Calculated properties

## tetragonal PdRh4La2As3 [#115]
r2SCAN results
E_f: -0.94 eV/atom

## 2H-InCuO2
r2SCAN results
volume per atom: 13.7 Å3/atom
measured: InCuO2 (R-3m): volume = 13.60 Å³/atom (diffraction)

## BaAgSi2 [Cmcm]
r2SCAN results
resistivity–mean free path product along the worst axis: 39.4 ×10⁻¹⁶ Ω m²

## C8H5FO4 [P21/m]
r2SCAN+rVV10 results
effective mass of conduction electrons along a direction inclined 7° to the reciprocal lattice vector a*: 2.5 m_0
effective electron mass in the b direction: 3.1 m_0
electron m* at 7° relative to the c axis: 3.4 m_0